DFT results

Formula & Symmetry & System & Theory & Remark & Result & observed \\
\hline
amorphous Ga$_{0.95}$Mg$_{0.05}$O$_{1.475}$ & - & - & r²SCAN with HSE06's shift & a learned potential made the glass & refractive index at 633 nm 1.881 & - \\
SrMg3TiN4 & Cm & - & r²SCAN & - & elastic constant (C11) 193 GPa; elastic constant (C12) 79.6 GPa; elastic constant (C13) 78.8 GPa; elastic constant (C22) 221 GPa; elastic constant (C23) 61.3 GPa; elastic constant (C33) 179 GPa & - \\
β-Ga2O3/β-Al1.25In0.25Ga0.5O3 on β-Ga2O3(010) & - & - & a dielectric-dependent hybrid+SOC & - & electron barrier from the first layer into the second 0.751 eV; theoretical first layer's gap 5.04 eV; theoretical second layer's gap 5.92 eV & - \\
CaRhGe$_2$ & Cmcm & - & r²SCAN & - & unscreened plasma energy of free electrons 4.98 eV; least unscreened plasma energy over polarisations 3.70 eV; lowest plasmon 14.06 eV; plasmonic quality −ε1/ε2 at 633 nm 0.30; sunlight absorbed by an opaque piece 41 %; daylight through a 10 nm film 39 % & - \\
Nb$_2$Ga & I4/mcm & - & r²SCAN & - & permittivity at 633 nm (ε1) 1.1; permittivity at 633 nm (ε2) 25 & - \\
KTa$_2$Te$_4$ & C2/m & - & r²SCAN & - & width of the hyperbolic range of photon energy 0.00 eV; chroma C* 2; lightness L* 63; redness a* 0.00; yellowness b* -2; least plasma energy over polarisations 0.92 eV & - \\
InGa$_4$PAs$_4$ & R3m & - & r²SCAN+D4 & - & formation energy -0.4 eV/atom & - \\
Cs$_4$NpPu$_3$Se$_8$ & R$\bar{3}$m & - & r²SCAN+rVV10 & - & mean Bader charge (Cs) 0.77 e; mean Bader charge (Np) 1.81 e; mean Bader charge (Pu) 1.74 e; mean Bader charge (Se) -1.26 e & - \\
AuAlTe & C2/m & holes & r²SCAN+SOC & The undoped crystal's own electrons and holes change the coefficient by 10 μV/K or more up to 10²⁰ per cm³ at 300 K, up to 10²⁰ at 600 K and up to 10²⁰ at 900 K, and the second set's often at heavier doping and lower temperature too. Those values, of which some even have their sign reversed, hang on the overlap, and on giving electrons and holes the same relaxation time. r2SCAN can close a real gap. HSE06 gives these bands no gap & Seebeck coefficient at 600 K (doping 1e+18 per cm³) -13 μV/K; Seebeck coefficient at 600 K (doping 1e+19 per cm³) -12 μV/K; Seebeck coefficient at 600 K (doping 1e+20 per cm³) -3 μV/K; Seebeck coefficient at 600 K (doping 1e+21 per cm³) 36 μV/K & - \\
Ba$_2$PdPt$_4$In$_3$ & P$\bar{4}$m2 & - & r²SCAN & - & unscreened plasma energy of free electrons 3.73 eV; least unscreened plasma energy over polarisations 2.27 eV; lowest plasmon 10.24 eV; plasmonic quality −ε1/ε2 at 633 nm 0.32; sunlight absorbed by an opaque piece 40 %; daylight through a 10 nm film 35 % & - \\
Hg2CdTe3 & Cc & electrons & r²SCAN+SOC & The undoped crystal's own electrons and holes change the coefficient by 10 μV/K or more up to 10¹⁸ per cm³ at 300 K, up to 10¹⁸ at 600 K and up to 10¹⁹ at 900 K, and the second set's often at heavier doping and lower temperature too. Those values hang on the gap, and on giving electrons and holes the same relaxation time. r2SCAN can close a real gap. HSE06 gives these bands a gap of 0.18 eV & highest power factor over relaxation time (300 K) 0.53 ×10¹⁰ W/(m K² s); highest power factor over relaxation time (600 K) 1.8 ×10¹⁰ W/(m K² s); highest power factor over relaxation time (900 K) 3.9 ×10¹⁰ W/(m K² s) & - \\
stannite Cu$_2$ZnSiS$_4$ & - & silicon monovacancy & r²SCAN with HSE06 band edges & - & unpaired electrons (charge +2) 0.00; unpaired electrons (charge 0) 0.00; unpaired electrons (charge -3) 1; unpaired electrons (charge -4) 0.00 & - \\
Ba$_4$CaCl$_{10}$ & R$\bar{3}$m & - & r²SCAN+rVV10 & - & mean Bader charge (Ba) 1.62 e; mean Bader charge (Ca) 1.65 e; mean Bader charge (Cl) -0.81 e & - \\
Ca$_8$Bi$_5$Sb & I$\bar{4}$ & - & r²SCAN+rVV10 & - & volume 31 Å³/atom & - \\
Zn7S5SeTe & R3m & - & MACE-MPA-0 (machine-learned potential) & - & volume 18 Å³/atom & - \\
Ta$_2$Rh$_3$ & Fdd2 & - & r²SCAN & - & reflectance (450 nm) 54 %; reflectance (550 nm) 57 %; reflectance (633 nm) 58 %; reflectance (650 nm) 59 % & - \\
Pb$_2$ZrTiO$_6$ & R3m & - & HSE & - & electronic permittivity 5.65; refractive index 2.38; birefringence 0.078; reflectance below the gap 0.166; electronic polarisability 19.6 Å³ per formula unit & PbZr0.5Ti0.5O3 (alloy, P4mm): refractive index 2.54 (film, ellipsometry at 633 nm); PbZr0.5Ti0.5O3 (perovskite, P4mm): electronic permittivity 5.64 (film, spectroscopic ellipsometry) \\
Li$_6$RuN$_4$ & P4$_2$/nmc & - & HSE & - & sizes of the largest moments within atomic spheres (Ru) 0.83 μB; sizes of the largest moments within atomic spheres (N) 0.13 μB & - \\
Ti$_6$CuGa$_2$ & P$\bar{6}$2m & - & r²SCAN & - & resistivity times mean free path along worst axis 53.8 ×10⁻¹⁶ Ω m² & - \\
InGaSnF6 & P3m1 & - & HSE & - & electronic permittivity 3.04; refractive index 1.74; birefringence 0.062; reflectance below the gap 0.073; electronic polarisability 13.5 Å³ per formula unit & - \\
1T-PtS$_2$ & - & lithium in an interstitial position & HSE & - & transition level above valence band (+1/0) 1.20 eV; transition level below conduction band (+1/0) 0.02 eV & - \\
ZrCuSi & Pnma & (100) slab, terminated by half a plane of Zr over half a plane of Zr and Cu & r²SCAN & - & outer atoms move out from slab middle (Zr) -0.14 Å & - \\
WSeS & P$\bar{6}$m2 & - & r²SCAN+SOC & The undoped crystal's own electrons and holes change the coefficient by 10 μV/K or more up to 10¹⁸ per cm³ at 600 K and up to 10¹⁹ at 900 K, and the second set's often at heavier doping and lower temperature too. Those values hang on the gap, and on giving electrons and holes the same relaxation time. r2SCAN usually makes a gap too narrow. HSE06 gives these bands a gap of 0.98 eV & undoped carriers of each sign (600 K) 7.9e+16 per cm³; undoped carriers of each sign (900 K) 1.5e+18 per cm³ & - \\
Ba2AgIn4Ga3 & P-4m2 & - & r²SCAN & - & states at the Fermi level per eV per atom of its element (Ba 5d) 0.33; states at the Fermi level per eV per atom of its element (Ag 4d) 0.058; states at the Fermi level per eV per atom of its element (In 5s) 0.045; states at the Fermi level per eV per atom of its element (In 5p) 0.30; states at the Fermi level per eV per atom of its element (Ga 4s) 0.023; states at the Fermi level per eV per atom of its element (Ga 4p) 0.23 & - \\
TiSnS$_4$ & P2/m & - & r²SCAN+rVV10 & - & mean Bader charge (Ti) 1.90 e; mean Bader charge (Sn) 1.71 e; mean Bader charge (S) -0.90 e & - \\
YIr2 on 6H-SiC(0001) & - & - & r²SCAN & - & interface energy 1.39 J/m² & - \\
SrB2O4 & Pbcn & (001) surface, ending in O over B, from the bulk band edges & r²SCAN & - & surface ionization energy 6.4 eV & - \\
Y$_{16}$Mg$_3$Ir$_4$Al & R3m & - & r²SCAN & - & theoretical band gap with spin-orbit coupling 0.00 eV & - \\
D019 Ti3In & P63/mmc & - & GGA-PBEsol & - & density of states within about 0.4 eV of the Fermi level 1.247 states/eV per atom & - \\
BeZnGe$_2$As$_4$ & I$\bar{4}$ & substitutional lithium on the beryllium site & r²SCAN with HSE06 band edges & - & transition level above valence band (0/-1) 0.03 eV; transition level below conduction band (0/-1) 1.28 eV & - \\
AsSBr & P21/c & - & r²SCAN+rVV10 & - & mean on site force constant (As) 160 N/m; mean on site force constant (S) 136 N/m; mean on site force constant (Br) 60 N/m & - \\
Mo$_5$Nb$_3$ & P4/mmm & - & GGA-PBEsol & - & elastic constant C33 424.8 GPa; elastic constant C44 83.61 GPa; Poisson's ratio (Hill average) 0.316; longitudinal speed of sound in a polycrystal 6.241 km/s; transverse speed of sound in a polycrystal 3.239 km/s; elastic Debye temperature 427.7 K & - \\